## PdTiF6 (space group R-3)
DFT (r2SCAN) results
highest mode slope: -1.5 cm-1/GPa
highest mode Gruneisen parameter: -0.04
least Gruneisen parameter of modes from 50 cm-1: -0.2
bulk modulus: 18 GPa

## Bi2Te (space group P-3m1)
r2SCAN+rVV10 results
highest mode slope: 1.8 cm-1/GPa
highest mode Gruneisen parameter: 0.40
least Gruneisen parameter of modes from 50 cm-1: -0.1
bulk modulus: 33 GPa

## Ca3WO6 (space group P21/c)
DFT (r2SCAN) results
highest mode slope: 4.7 cm-1/GPa
highest mode Gruneisen parameter: 0.76
least Gruneisen parameter of modes from 50 cm-1: 0.2
bulk modulus: 131 GPa

## Ca3Ga2N4 (space group C2/c)
DFT (r2SCAN) results
highest mode slope: 7.4 cm-1/GPa
highest mode Gruneisen parameter: 1.27
least Gruneisen parameter of modes from 50 cm-1: 0.68
bulk modulus: 116 GPa

## Ga2SbAs (space group I-42d)
r2SCAN+rVV10 results
highest mode slope: 5.8 cm-1/GPa
highest mode Gruneisen parameter: 1.46
least Gruneisen parameter of modes from 50 cm-1: -1.3
bulk modulus: 64 GPa

## Y6MoO12 (space group R-3)
DFT (r2SCAN) results
highest mode slope: 4.7 cm-1/GPa
highest mode Gruneisen parameter: 0.96
least Gruneisen parameter of modes from 50 cm-1: 0.83
bulk modulus: 155 GPa

## α-Y2TiO5
DFT (r2SCAN) results
highest mode slope: 4.1 cm-1/GPa
highest mode Gruneisen parameter: 0.70
least Gruneisen parameter of modes from 50 cm-1: -1.2
bulk modulus: 147 GPa

## antifluorite Rb2O (space group Fm-3m)
r2SCAN+rVV10 results
highest mode slope: 14.7 cm-1/GPa
highest mode Gruneisen parameter: 2.33
least Gruneisen parameter of modes from 50 cm-1: 1.7
bulk modulus: 30 GPa

## γ-GaSe (space group R3m)
r2SCAN+rVV10 results
highest mode slope: 4.4 cm-1/GPa
highest mode Gruneisen parameter: 0.37
least Gruneisen parameter of modes from 50 cm-1: 0.21
bulk modulus: 26 GPa
lab value: GaSe (P-6m2): bulk modulus = 28.6 GPa (the Reuss average, which is a lower bound, from measured elastic constants)

## Bi2P4O13 (space group C2/c)
DFT (r2SCAN) results
highest mode slope: 7.0 cm-1/GPa
highest mode Gruneisen parameter: 0.27
least Gruneisen parameter of modes from 50 cm-1: -0.3
bulk modulus: 50 GPa

## half-Heusler MgCuBi
DFT (r2SCAN) results
highest mode slope: 6.4 cm-1/GPa
highest mode Gruneisen parameter: 2.16
least Gruneisen parameter of modes from 50 cm-1: 2.16
bulk modulus: 64 GPa

## LiReO2F4 (space group P-42_1m)
r2SCAN+rVV10 results
highest mode slope: 3.2 cm-1/GPa
highest mode Gruneisen parameter: 0.10
least Gruneisen parameter of modes from 50 cm-1: -0.01
bulk modulus: 33 GPa

## MgGaAlTe4 (space group I-4)
r2SCAN+rVV10 results
highest mode slope: 6.5 cm-1/GPa
highest mode Gruneisen parameter: 0.65
least Gruneisen parameter of modes from 50 cm-1: -0.2
bulk modulus: 32 GPa

## Li(O2)4 (space group P2/m)
r2SCAN+rVV10 results
highest mode slope: -0.1 cm-1/GPa
highest mode Gruneisen parameter: 0.00
least Gruneisen parameter of modes from 50 cm-1: -0.04
bulk modulus: 20 GPa

## YZnSn2 (space group P4/nmm)
DFT (r2SCAN) results
highest mode slope: 4.9 cm-1/GPa
highest mode Gruneisen parameter: 1.76
least Gruneisen parameter of modes from 50 cm-1: 1.3
bulk modulus: 65 GPa

## NiSeO3 (space group Pnma)
r2SCAN+U results
highest mode slope: 2.4 cm-1/GPa
highest mode Gruneisen parameter: 0.35
least Gruneisen parameter of modes from 50 cm-1: 0.21
bulk modulus: 114 GPa

## CaPt3P (space group P4/nmm)
DFT (r2SCAN) results
highest mode slope: 4.8 cm-1/GPa
highest mode Gruneisen parameter: 1.57
least Gruneisen parameter of modes from 50 cm-1: -1.6
bulk modulus: 151 GPa